Computed values

At the r²SCAN with HSE06 band edges level, interstitial Ti in TiSn7O16 (Immm) (remark: further charges may be stable) shows a charge-state transition level (3+/4+) referenced to the VBM of 1.98 eV, a charge-state transition level (3+/4+) under the CBM of 1.41 eV, a charge-state transition level (2+/3+) referenced to the VBM of 2.94 eV, a charge-state transition level (+/2+) referenced to the VBM of 3.33 eV and a charge-state transition level (+/2+) under the CBM of 0.06 eV.

At the HSE06 + SOC level, holes in the valence band of Ag<sub>2</sub>CdSnSe<sub>3</sub>S (#8) shows a S at carrier concentration 1e+18 cm⁻³ and T = 600 K of 596 μV/K, a S at carrier concentration 1e+19 cm⁻³ and T = 600 K of 402 μV/K, a S at carrier concentration 1e+20 cm⁻³ and T = 600 K of 227 μV/K and a S at carrier concentration 1e+21 cm⁻³ and T = 600 K of 114 μV/K.

According to DFT (r2SCAN), the (120) surface of Lu2WO6 (P212121) has a surface energy σ of 1.12 J m⁻².

At the r²SCAN+rVV10 level, K3ScSb2 (Ibam) shows a K 3p PDOS per atom integrated over occupied states of 6.0, a centre of gravity of the occupied K 3p states with respect to the top of the valence band of -14.71 eV, a Sc 3d PDOS per atom integrated over occupied states of 1.7, a centre of gravity of the occupied Sc 3d states with respect to the top of the valence band of -1.06 eV, a Sb 5s PDOS per atom integrated over occupied states of 1.7 and a centre of gravity of the occupied Sb 5s states with respect to the top of the valence band of -7.99 eV.

According to DFT (r2SCAN), Ba<sub>2</sub>LaTaO<sub>6</sub> (#12) has a Hill shear modulus of 45.94 GPa, an E<sub>VRH</sub> of 123.5 GPa, a Poisson's ratio (Hill) of 0.344, a longitudinal sound speed in the polycrystalline material of 5.218 km s⁻¹, a transverse sound velocity v<sub>t</sub> of the polycrystalline aggregate of 2.547 km s⁻¹ and a Debye temperature (elastic) of 336.7 K.

According to r²SCAN+rVV10, rhombohedral BaNiF<sub>6</sub>(11-20) on top of monoclinic TiS<sub>3</sub>(001) has a work of interfacial separation of 0.300 J m⁻², a shortest nearest-neighbor distance across the interface of 2.67 Å and an interface dipole barrier of 1.42 eV.

At the r²SCAN+rVV10 shifted to the HSE06 gap level, C<sub>3</sub>H<sub>5</sub>N<sub>9</sub> (#2) shows a refractive index at 589 nm at 37° to the c axis of 1.60, a refractive index for 589 nm light polarised at an angle of 46° to the b-axis of 1.76 and a RI at 589 nm (vibration direction 43° from a) of 1.85.

According to DFT (r2SCAN), PbPu2O6 (C2/m) has a ΔE<sub>f</sub> of -2.59 eV/atom.

According to PET-OMat-S (machine-learned potential), NiAs-type PtSn (#194) (+1.5% biaxial strain parallel to (0001), zero out-of-plane strain) has a lowest zone-center optical phonon frequency (negative if imaginary) of 67.45 cm-1.

At the r²SCAN-L level, V<sub>2</sub>CoC (#160) shows a ΔE<sub>f</sub> of -0.30 eV/atom.

At the r²SCAN+rVV10 level, C7H2AgI3O2 (P21/c) shows a m<sub>h</sub>* (DOS) of 6.9 m0, a VB effective density of states at 300 K of 4.6e+20 cm^-3 and an energy spacing of the two uppermost valence bands of 0.00 eV.

According to DFT (r2SCAN), Ti<sub>2</sub>PdPtAl<sub>2</sub> (#187) has an electronic density of states at the Fermi level N(E<sub>F</sub>) of 0.46 per eV per atom.

According to PET-MAD-S 1.6 (machine-learned potential), YLuF<sub>2</sub>Cl<sub>4</sub> (#5) has a bulk modulus B<sub>0</sub> of 68 GPa.

According to DFT (r2SCAN), LiAgAl<sub>2</sub>Se<sub>4</sub> (#82) has an ion-clamped dielectric constant (r²SCAN) of 5.29.

According to HSE06 + SOC, Ba<sub>2</sub>SnSbP (#11) has an intrinsic carrier concentration at 300 K of 1.6e+17 cm^-3, an intrinsic carrier concentration at 600 K of 3.8e+18 cm^-3 and an intrinsic carrier concentration at 900 K of 1.4e+19 cm^-3.

According to r²SCAN+rVV10, InZrSe<sub>2</sub> (#12) has an In 5s partial density of states at the Fermi level per eV per In atom of 0.089, an In 5p partial density of states at the Fermi level per eV per In atom of 0.66, a Zr 4d partial density of states at the Fermi level per eV per Zr atom of 0.88 and a Se 4p partial density of states at the Fermi level per eV per Se atom of 0.11.

At the r²SCAN+rVV10 level, Ir(001) on SnO2-ended BaSnO3(001) (cubic perovskite structure) (remark: this method failed a lab check: a work of adhesion's change between two substrates) shows a work of separation (WoS) of 2.33 J m⁻², an adhesion work (no more than twice the surface energy of the metal) of 2.33 J m⁻² and a wetting angle of 110 deg.

According to r²SCAN with HSE06 band edges, a vacancy on the O sublattice in CaBi<sub>4</sub>O<sub>9</sub> (#13) (2f site at (0.5, 0.43, 0.25), in equilibrium with the decomposition phases) (remark: further charges may be stable; From another starting structure this defect rearranged the whole cell, so a lower form exists, its energies are upper limits, and its levels may be wrong) has a formation energy (charge +2, Fermi level at VBM) of -1.57 eV, a formation energy (charge 0, Fermi level at VBM) of 0.99 eV, a formation energy (charge -1, Fermi level at VBM) of 2.54 eV and a formation energy (charge -2, Fermi level at VBM) of 4.48 eV.

According to DFT (r2SCAN), Tb<sub>5</sub>As<sub>2</sub>O<sub>10</sub>Cl (#12) (remark: 4f levels left out) has a distance to the convex hull of 0.0 meV atom⁻¹ and a mass density of 7.22 g/cc.

According to DFT (r2SCAN), Pd<sub>12</sub>PtSb<sub>3</sub> (#123) has an ε″ (interband, 3 eV) of 12 and an ε″ (interband, 5 eV) of 6.0.

At the r²SCAN+rVV10 level, the NiAl(110)–monolayer WSi<sub>2</sub>N<sub>4</sub> interface shows an unrelaxed separation energy per unit area of 0.327 J m⁻², an equilibrium interlayer distance d<sub>eq</sub> of 3.608 Å, a WF of the contact of 4.901 eV and a sheet-induced vacuum level shift of -0.399 eV.

According to DFT (LDA), PbMgSn<sub>2</sub>S<sub>4</sub> (#65) has a ΔE<sub>f</sub> of -0.86 eV/atom.

According to r²SCAN+U shifted to the HSE06 gap, La2CuFeO6 (R-3) has an ordinary index n<sub>o</sub> at 589 nm (E ⊥ c) of 3.91 and a refractive index for 589 nm light polarised parallel to the c-axis of 4.57.

At the r²SCAN+rVV10 level, Na2In2SnSe6 (C2/m) shows an In 5s PDOS per atom integrated over occupied states of 1.0, a centre of gravity of the occupied In 5s states with respect to the top of the valence band of -5.48 eV, an In 5p PDOS per atom integrated over occupied states of 1.6, a Sn 5s PDOS per atom integrated over occupied states of 1.2, a centre of gravity of the occupied Sn 5s states with respect to the top of the valence band of -7.31 eV and a Sn 5p PDOS per atom integrated over occupied states of 2.0.

At the DFT-PBEsol level, Fe2Mn3Ni (C2/m) (on the lattice of Fe2Pd3Ni) shows a lowest zone-center optical phonon frequency (negative if imaginary) of 79.72 cm-1.

At the r²SCAN + SOC level, electron carriers in barium indium oxide (#123) (remark: The undoped crystal's own electrons and holes change the coefficient by 10 μV/K or more up to 10¹⁸ per cm³ at 900 K, and the second set's often at heavier doping and lower temperature too. Those values hang on the gap, and on giving electrons and holes the same relaxation time. r2SCAN usually makes a gap too narrow. HSE06 gives these bands a gap of 1.45 eV) shows a maximum power factor per unit relaxation time (PF/τ) at 300 K of 2.0 ×10¹⁰ W/(m K² s), a maximum power factor per unit relaxation time (PF/τ) at 600 K of 5.4 ×10¹⁰ W/(m K² s) and a maximum power factor per unit relaxation time (PF/τ) at 900 K of 9.8 ×10¹⁰ W/(m K² s).

According to PET-MAD-S 1.6 (machine-learned potential), As substituting for Sn (9-fold site) in Ca2NiSn2 (C2/m) (1 in 12) has a substitution energy E<sub>sub</sub> of -1.08 eV.

According to r²SCAN+rVV10, YSc<sub>2</sub>Te<sub>4</sub> (#63) has a μ<sub>0M</sub> of 0.014 T and a spin polarisation at the Fermi level of 29 %.

According to DFT (r2SCAN), TiCu<sub>5</sub> (#65) has a mean Bader atomic volume of titanium of 9.7 Å3 and a mean Bader atomic volume of copper of 12.9 Å3.

According to DFT (r2SCAN), VWC (#156) has a mass density of 11.77 g/cc, a formation energy with respect to competing phases of 91 meV atom⁻¹, a cohesive energy of 7.08 eV/atom and a N(E<sub>F</sub>) of 0.45 per eV per atom.

Experimentally, unstrained CaFeOS (P63mc) has a volume of 17.29 Å³/atom (293 K, diffraction). According to DFT-PBEsol, CaFeOS (#4) (under biaxial strain of -1.2% in the (100) plane) has a V/N of 16.4 Å^3/atom.

According to DFT (r2SCAN), FrK4Br5 (Immm) (+3.6% uniaxial strain along [010], other dimensions held) has a lowest zone-center optical phonon frequency (negative if imaginary) of 24.41 cm-1, an orientationally averaged electronic relative permittivity ε<sub>r</sub>,∞ of 2.423 and a n<sub>∞</sub> (orientational average) of 1.557.